Simulation summary

* Tl2Hg3Se4 (No. 15): LDA calculated minimum direct energy gap 0.78 eV [experimental value: optical gap 1.57 eV (at an unstated temperature)]
* Ce2TcNi3Si4 (No. 115): r2SCAN magnetization 0.12 T, spin polarisation P(EF) 33 %
* graphite (carbon) (No. 194), dilute substitutional N dopant (N(C)): r2SCAN+rVV10 enthalpy of solution from the pure element 0.82 eV, enthalpy of solution at saturation 0.82 eV, ΔV on adding the solute -1.8 Å³ per solute atom, maximum binding energy between the solute and a neighbouring vacancy 3.02 eV
* thulium pentaphosphide (No. 11): r2SCAN shifted to the HSE06 gap real part of the refractive index for E ∥ c at 589 nm 3.53, b-axis refractive index at 589 nm 3.81, refractive index at 589 nm normal to the bc plane 3.96
* YAgPb (P-62m): r2SCAN distance between the nearest silver and lead atoms 2.89 Å, distance between the nearest yttrium and lead atoms 3.18 Å
* dipotassium yttrium pentafluoride (No. 63): HSE06 calculated band gap 8.16 eV
* La2IrZn3Ga4 (P-4m2): r2SCAN bulk modulus K 90 GPa
* SrPd3P (No. 129): r2SCAN Pd 4d PDOS per atom integrated over occupied states 9.4, occupied Pd 4d band center relative to the Fermi level -2.95 eV, P 3p PDOS per atom integrated over occupied states 3.8, occupied P 3p band center relative to the Fermi level -4.09 eV
* Sr2Ir2InSi (P4mm): HSE06 electronic density of states near the Fermi level (within about 0.4 eV) 0.380 states/eV per atom
* ScInS2 (No. 166), Sc interstitial (Sc(i)), optimal growth conditions for forming the defect: r2SCAN with HSE06 band edges (remark: further charges may be stable) defect formation energy at the valence band maximum (q = +3) 1.34 eV, defect formation energy at the valence band maximum (q = +2) 1.64 eV, defect formation energy at the valence band maximum (q = +1) 1.92 eV
* Cu2Zn8Ga (No. 12): r2SCAN density of states at the Fermi level 0.19 per eV per atom
* Al (100) [Fm-3m] on a ThCl4 (101) [I4_1/amd] substrate: r2SCAN+rVV10 (remark: this method failed a lab check: work of separation) work per unit area to separate the interface into two free surfaces 0.212 J m-2